First-principles data

r2SCAN gives the (112̄0) surface plane of hexagonal magnesium imide (MgNH) in P6/m, #175 (terminated by 2 H over MgNH) a height of occupied surface states above the valence-band maximum (VBM) of 0.87 eV and a mean tensile surface stress (τ_11 + τ_22)/2 of -0.3 N/m.
r2SCAN gives tetragonal Ti₅RhPt₂ in P4̄m2, #115 an imaginary part of the interband dielectric function at 3 eV of 19 and an imaginary part of the interband dielectric function at 5 eV of 11.
r2SCAN gives wittichenite-type Cu₃SbS₃ a m_e* of 0.82 mₑ.
r2SCAN gives tetragonal argentic oxide an E_form of -0.15 eV per atom. When AgO (P21/c) is measured, the formation enthalpy is -0.063 eV per atom (at 298 K).
r2SCAN gives hexagonal LaRh₃Pt₂ in P6/mmm, #191 an imaginary part of the interband dielectric function at 0.5 eV of 110, an imaginary part of the interband dielectric function at 0.75 eV of 68, an imaginary part of the interband dielectric function at 1 eV of 51, an imaginary part of the interband dielectric function at 1.25 eV of 41, an imaginary part of the interband dielectric function at 1.5 eV of 34 and an imaginary part of the interband dielectric function at 2 eV of 21.
r2SCAN predicts that tetragonal BaNiCuP₂ in I4̄m2, #119 has an optical dielectric constant (real part, 633 nm) of 0.98 and an imaginary relative permittivity (2nk) at 633 nm of 5.0.
HSE06 + spin-orbit coupling predicts that mobile holes (h⁺) in orthorhombic CuSi₂P₃ in Imm2, #44 has a thermoelectric power (TEP) at 900 K with doping of 1e+18 per cubic centimetre of -41 μV K⁻¹, a thermoelectric power (TEP) at 900 K with doping of 1e+19 per cubic centimetre of 30 μV K⁻¹, a thermoelectric power (TEP) at 900 K with doping of 1e+20 per cubic centimetre of 201 μV K⁻¹ and a thermoelectric power (TEP) at 900 K with doping of 1e+21 per cubic centimetre of 60 μV K⁻¹.
r2SCAN+rVV10 predicts that K(110) on BeAl2O4(100) (olivine structure) has an interlayer distance at the interface of 1.41 angstrom.
r2SCAN predicts that hexagonal NdAuPb in P6₃/mmc, #194 has a resistivity × MFP, worst axis of 56.6 ×10⁻¹⁶ Ω m².
r2SCAN+U predicts that Ni2FeO4 in Fd-3m has a Ni magnetic moment of -1.40 Bohr magnetons, a Fe magnetic moment of 3.74 Bohr magnetons and an O magnetic moment of 0.16 Bohr magnetons.
rVV10 predicts that monoclinic AsTe₂ in C2/m, #12 (remark: without LO-TO splitting) has a top zone-centre optical mode of 195 cm^-1.
r2SCAN predicts that tetragonal CuZn₈ in I4/mmm, #139 has an unscreened Drude plasma energy of 9.87 eV, a minimum Drude plasma frequency over polarization directions of 9.71 eV, a lowest volume plasmon energy E_p of 12.06 eV, a Q_LSP (−ε′/ε″) at 633 nm of 3.1, an opaque-surface solar absorptance α_sol of 11 % and a daylight transmittance of a 10 nm film of 20 %.
r2SCAN+U predicts that monoclinic AgMnV₂O₇ in C2, #5 (absolute temperature 300 K) has a lattice thermal conductivity κ_L of 1.2 W/m-K, a lattice thermal conductivity κ_pure of isotopically pure material of 1.2 W/m-K, a κ_L at 100 nm grain size of 1.2 W/m-K, a lattice thermal diffusivity of 0.50 mm²/s, a ρc_v of 2.41 MJ/(m³ K) and a mode-heat-capacity-weighted average anharmonic linewidth as a percentage of frequency of 7.6.
r2SCAN+rVV10 gives C40H24CuN6O6 in P-1 a rigidity modulus of 5.4 GPa, a Young's modulus of 14.8 GPa, a Poisson ratio (ν) of 0.36, a ρ_calc of 1.53 g cm⁻³, an incompressibility K of 12.6 GPa and a universal anisotropic index of 13.
HSE06 + spin-orbit coupling predicts that InGeTe3 in R-3 has a thermopower of the undoped material at 600 K assuming DOS-proportional scattering of -267 μV K⁻¹ and a thermopower of the undoped material at 900 K assuming DOS-proportional scattering of -159 μV K⁻¹.
r2SCAN predicts that hexagonal Y₃Mg₃PdGe₂ in P6̄2m, #189 has an optical absorption per unit volume of a small spherical particle in water between 400 and 700 nm of 14 μm²/μm³ and an optical absorption per unit volume of a small spherical particle in water between 700 and 1350 nm of 5.5 μm²/μm³.
r2SCAN+rVV10 gives hexagonal ScNb₄Te₈ in P6₃/mmc, #194 an EFG V_zz (Sc) of -2.29 ×10²¹ V/m², an EFG asymmetry parameter η at the Sc site of 0.00, an absolute value of the nuclear quadrupole coupling constant of scandium of 12.2 MHz and a highest ν_NQR(Sc) of 2.61 MHz.
r2SCAN gives AlB2-type lutetium diboride in P6/mmm, #191 a Young's modulus of 415 GPa.
HSE06 + spin-orbit coupling predicts that conduction electrons in triclinic MoSb₂O₆ in P1̄, #2 has a thermoelectric power (TEP) at 300 K with doping of 1e+18 per cubic centimetre of -570 μV K⁻¹, a thermoelectric power (TEP) at 300 K with doping of 1e+19 per cubic centimetre of -372 μV K⁻¹, a thermoelectric power (TEP) at 300 K with doping of 1e+20 per cubic centimetre of -175 μV K⁻¹ and a thermoelectric power (TEP) at 300 K with doping of 1e+21 per cubic centimetre of -26 μV K⁻¹.
r2SCAN and r2SCAN+rVV10 gives rhombohedral Rb₄YbI₆ in R3̄c, #167 a max. polar LO freq. of 119 cm^-1.
r2SCAN+rVV10 with HSE06 band edges gives Cl on Se's site in Sn2P2Se6 in P21/c (site 4e at 0.1 0.19 0.94) (remark: further charges may be stable) a (+1/−1) CTL above the VBM of 0.93 eV and a (+1/−1) CTL below the CBM of 0.78 eV.
PET-OMAD-S (machine-learned potential) gives orthorhombic Al₄NP₂Bi in Pmm2, #25 a min. optical phonon freq. at Γ (imag. as negative) of 55.40 cm^-1.
rev-vdW-DF2 gives cubic As₃BN₄ in P4̄3m, #215 a DOS near E_F (about ±0.2 eV) of 0.582 states/eV per atom.
r2SCAN + spin-orbit coupling gives electrons in Ag2MgSiS4 in I-42m a thermoelectric power (TEP) at 300 K with doping of 1e+18 per cubic centimetre of -320 μV K⁻¹, a thermoelectric power (TEP) at 300 K with doping of 1e+19 per cubic centimetre of -141 μV K⁻¹ and a thermoelectric power (TEP) at 300 K with doping of 1e+20 per cubic centimetre of -38 μV K⁻¹.